In the gas phase, Pm has an ionization potential of 5.58 eV as a free atom.

What is the ionization potential of Sm? It is 5.64 eV.